When Ti2HfCN2 (I4/mmm) is calculated with PBEsol, the mean density of states in a window of roughly ±0.2 eV centred on EF is 0.367 states/eV per atom, the Hill shear modulus is 195.7 GPa, the aggregate Young's modulus Y (VRH) is 474.1 GPa, the elastic stiffness c11 is 499.3 GPa, the elastic stiffness c12 is 173.1 GPa and the elastic stiffness c13 is 120.5 GPa.
When Li3SrCuN2 (I41md) is calculated with r²SCAN, the magnetization M is 0.00 μB per atom.
When bismuth tellurobromide (Pnma) is calculated with r2SCAN with spin-orbit coupling, the VBM spin splitting (r2SCAN) is 0.000 meV, the r2SCAN Rashba coefficient αR at the valence band maximum is 0.00 eV Å, the r²SCAN spin-splitting energy ΔE at the CBM is 0.000 meV, the r²SCAN conduction-band-edge Rashba constant is 0.00 eV Å and the valley splitting Δv of the valence band edge at the r²SCAN level is 0.000 meV.
We ran r2SCANh on wurtzite zinc selenide (P63mc) and found that its calculated band gap is 2.63 eV. In the lab, ZnSe (P63mc) shows a band gap of 2.79 eV (wurtzite, 0 K).
When BeZnS2 (P3m1) is calculated with PBEsol, the min. optical phonon freq. at Γ (imag. as negative) is 108.4 cm⁻¹, the mean high-frequency relative permittivity is 5.705 and the static refractive index n(0) averaged over directions is 2.388.
When Li2BiSeBr3 (R3m) is calculated with r2SCAN+D4, the calculated band gap is 1.76 eV.
When K3Au(N3)2 (P-3m1) (gap: HSE06, wavelength: 589, thickness: 500) is calculated with an independent-particle absorption spectrum (r2SCAN+rVV10, shifted to HSE06's gap), the Abbe number Vd is 6.8.
When a sheet of WMoO4 (Cm) (2 layers) is calculated with PET-OMAD-S+D3(BJ) (machine-learned potential), the energy of cleavage is 0.61 J/m2.
When La2Mn2I (P63/mmc) is calculated with PBE, the density ρ is 6.35 g/cm^3, the energy above the lowest-energy combination of other phases is 48 meV/atom, the atomisation energy per atom is 3.91 eV atom⁻¹ and the DOS at EF is 0.51 per eV per atom.
When sodium cerate (C2/m) is calculated with r2SCAN+rVV10, the ΔHf is -2.70 eV atom⁻¹.
When Na3Gd3Mg2S8 (C2/m) is calculated with PBE, the maximum atomic magnetic moment μ_max is 6.89 μB, the saturation magnetization is 0.00 T and the energy of the lowest non-ferromagnetic order relative to the ferromagnetic state is -3 meV per magnetic atom.
When zinc blende manganese selenide (F-43m) is calculated with r2SCAN+rVV10, the largest principal effective mass of holes is 4.14 mₑ, the energy separation to the next band at the valence band maximum is 0.30 eV, the smallest splitting between the lowest and next conduction bands near the conduction band minimum is 0.49 eV and the minimum splitting between the top two valence bands near the VBM is 0.00 eV.
When LuScPdPt (F-43m) is calculated with PBE, the magnetization M is 0.00 μB per atom.
We ran r2SCAN+rVV10 on Ag3AsS4 (Pmn21) and found that its volume per atom is 21.8 Å³ per atom. As measured, it has a volume of 22.33 Å³/atom (diffraction).
When LiMgGa (Cmcm) is calculated with r²SCAN, the density ρ is 3.21 g/cm^3, the energy above the lowest-energy combination of other phases is 58 meV/atom, the atomisation energy per atom is 2.25 eV atom⁻¹ and the DOS at EF is 0.29 per eV per atom.
We ran r2SCAN+U on BaNi2O6 (P-31m) and found that its density ρ is 4.93 g/cm^3, its energy above the lowest-energy combination of other phases is 292 meV/atom and its DOS at EF is 0.52 per eV per atom.